Simulation summary

Mn$_2$PdPt$_5$ (space group Pbam) by r2SCAN -> electric field gradient V$_{zz}$ at Mn -0.18 ×10²¹ V/m², quadrupole asymmetry parameter for manganese 0.76, magnitude of the Mn quadrupole coupling constant 1.44 MHz, highest zero-field quadrupole resonance frequency of the Mn nuclei 0.396 MHz, quadrupole asymmetry parameter for palladium 0.48
Ca$_5$In$_2$N$_4$ (space group Cmce), (010) facet, Ca termination above InN by r2SCAN -> E$_{vac}$ − E$_F$ 3.04 eV
Zr$_3$N$_2$ (space group Immm) by r2SCAN -> pressure shift rate of the highest-frequency vibrational mode 3.9 cm-1/GPa, mode Grüneisen parameter γ of the highest optical phonon 1.43, smallest Gruneisen parameter of phonon modes at 50 cm-1 and above 0.45, elastic bulk modulus 191 GPa
MgCd$_7$Te$_8$ (space group F$\bar{4}$3m), Te-on-Cd antisite (Te$_{Cd}$), Wyckoff site 4b, x = 0.5, y = 0.5, z = 0.5 by r²SCAN+rVV10 with HSE06 band edges -> charge-state transition level (2-/1-) referenced to the VBM 1.43 eV, charge-state transition level (2-/1-) under the CBM 0.33 eV
Ga2GeSe (space group I-42d) by the RPA on a second structure type (on r²SCAN's orbitals) -> ΔE$_{RPA}$ (α-NaFeO$_2$ type − this phase) 298 meV per atom, abs(E$_{RPA}$ − E$_{RPA}$(α-NaFeO$_2$-type)) 298 meV per atom
InSb (space group P4/nmm) by OFR2 -> density of electronic states g(E) within roughly 0.4 eV on either side of the Fermi level 0.363 states/eV per atom
YNbO$_4$ (space group P2/c), under 7.5 GPa by PBEsol -> mean atomic volume 11.5 A^3/atom; vs observed: YNbO4 (C2/c) at ambient pressure: volume = 12.22 Å³/atom (diffraction)
β-UO$_2$(SO$_4$) by HSE06 -> calculated minimum direct energy gap 4.17 eV, calculated SOC-corrected band gap 3.85 eV, calculated direct band gap with SOC 3.86 eV
CoPd$_2$Te$_4$ (space group C2/m) by r2SCAN -> NN Co–Te separation 2.65 Å, NN Pd–Te separation 2.72 Å
Ba2GeSiP4 (space group I-4) by r2SCAN -> calculated energy gap 1.15 eV
Sc2Zn3In3 (space group Pmmm) by r2SCAN -> mean Sc Bader volume 12.2 Å³, mean Zn Bader volume 19.2 Å³, mean In Bader volume 24.2 Å³
NaY$_2$AgSe$_4$ (space group P2/m), Mg incorporated on the Ag sublattice (Mg$_{Ag}$), 1-in-4 replacement by HSE06 (remark: doubtful: it includes the strain energy of another functional's geometry) -> substitutional energy -0.68 eV
Ti$_3$TaCo$_2$ (space group P4/mmm) by r2SCAN -> mean Bader charge on titanium atoms 1.19 e, mean Bader charge on tantalum atoms -0.88 e, mean Bader charge on cobalt atoms -1.35 e
Nb$_3$Au$_2$ (space group I4/mmm) by r2SCAN -> ε$_1$ at 633 nm -10, ε$_2$ at 633 nm 26
SrGe$_5$ (space group Imma) by r2SCAN -> mean Sr Bader volume 20.0 Å³, mean Ge Bader volume 22.8 Å³
BaAg$_2$SiSe$_2$S$_2$ (space group C2) by r²SCAN and r²SCAN+rVV10 -> max. polar LO freq. 541 1/cm
Dy$_2$OS$_2$ (space group P2$_1$/c), Mg incorporated on the Dy sublattice (Mg$_{Dy}$), Wyckoff position 4e at (0.08, 0.14, 0.32) by r²SCAN with HSE06 band edges (remark: further charges may be stable) -> emission FWHM at 300 K for electron capture in charge state 0 0.49 eV
Bi2O2Se (space group C2/c) by r²SCAN+rVV10 and r²SCAN -> Fröhlich coupling constant α for electrons 0.928, polaron binding energy for electrons 33 meV, e⁻ polaron eff. mass 0.36 mₑ, Fröhlich polaron coupling constant for holes 2.06, polaronic binding energy of a hole 73 meV, effective LO phonon energy ħω_LO 35 meV
BaCu$_4$S$_3$(010)/thulium oxyiodide (001) interface by r²SCAN+rVV10 -> work of separation W$_{sep}$ 0.29 J/m2, minimum atom–atom distance between film and substrate 3.75 Å, interface dipole barrier -0.44 eV
ZrTi$_3$Sb$_2$P$_2$ (space group P3m1) by r2SCAN -> electron-phonon resistivity at 300 K 37.0 micro-ohm cm
Ni$_3$Ga$_4$ (space group R$\bar{3}$m), (0001) facet, spin-restricted by r2SCAN -> γ$_{surf}$ 1.39 J/m2
AgCu$_2$SbS$_4$ (space group I$\bar{4}$2m) by r2SCAN -> elastic modulus c$_{11}$ 87.3 GPa, elastic modulus c$_{12}$ 60.9 GPa, elastic modulus c$_{13}$ 59.9 GPa, elastic modulus c$_{33}$ 87.1 GPa, elastic modulus c$_{44}$ 27.8 GPa, elastic modulus c$_{66}$ 35.2 GPa
Lu(SeO3)F (space group P21/m), interstitial O by r²SCAN with HSE06 band edges -> no. of unpaired e⁻ (charge 0) 0.00, no. of unpaired e⁻ (charge -1) 1, no. of unpaired e⁻ (charge -2) 0.00
BaSrHfZrO$_6$ (space group P2$_1$) by r2SCAN -> ε$_∞$ 4.29, ionic permittivity 39.6, optical refractive index 2.07, n$_{max}$ − n$_{min}$ 0.013, reflectivity below the band gap 0.122, electronic polarizability 17.8 Å³ per formula unit
CsMg2Zn2P3 (space group P-4m2) by r2SCAN -> ΔE$_{hull}$ 6 meV per atom, crystal binding energy relative to isolated atoms 2.78 eV per atom, crystallographic density D$_x$ 3.64 g/cm3
diamond (C), substitutional Mg dopant complexed with a native C interstitial (Mg$_{C}$–C$_{i}$) by r2SCAN (remark: Mg_C–C_i(0) has rearranged away from the named sites) -> metastable charge-state transition level (1-/0) referenced to the VBM 2.46 eV
HfZn$_4$ (space group Imma) by r2SCAN -> shear modulus G 47.0 GPa, Young's modulus E 123 GPa, Poisson coefficient 0.31, crystallographic density D$_x$ 9.37 g/cm3, hydrostatic bulk modulus 107 GPa, universal elastic anisotropy (A$_U$) 0.45
interface of gallium phosphide with In$_{0.125}$Al$_{0.5625}$Ga$_{0.3125}$P, coherently strained to (001)-oriented GaP by HSE06 + SOC -> conduction-band offset (In$_{0.125}$Al$_{0.5625}$Ga$_{0.3125}$P minus GaP) -0.354 eV, valence-band offset (GaP minus In$_{0.125}$Al$_{0.5625}$Ga$_{0.3125}$P) 0.247 eV, calculated E$_g$(GaP) 2.218 eV, calculated E$_g$(In$_{0.125}$Al$_{0.5625}$Ga$_{0.3125}$P) 2.111 eV
Cd$_3$BeO$_4$ (space group Pmn2$_1$), Na incorporated on the Cd sublattice (Na$_{Cd}$) by r²SCAN, against HSE06's band edges -> acceptor ionisation energy (E$_A$ − E$_V$) 0.59 eV, energy separation between the deepest defect level and the nearest band edge 0.59 eV
ScIrGa$_2$ (space group Cmcm), under 6 GPa by HSE06 (remark: without LO-TO splitting) -> highest phonon wavenumber at q = 0 (without LO–TO splitting) 252 1/cm
HfZrTa$_2$Sn$_2$ (space group I4mm) by r2SCAN -> n(Sn 5s) per atom summed over filled states 1.3, occupied Sn 5s band centre relative to E$_F$ -8.24 eV, n(Sn 5p) per atom summed over filled states 3.0, occupied Sn 5p band centre relative to E$_F$ -3.03 eV
In$_2$Al$_5$As$_4$Sb$_3$ (space group R3m) by PBEsol -> compression modulus 57 GPa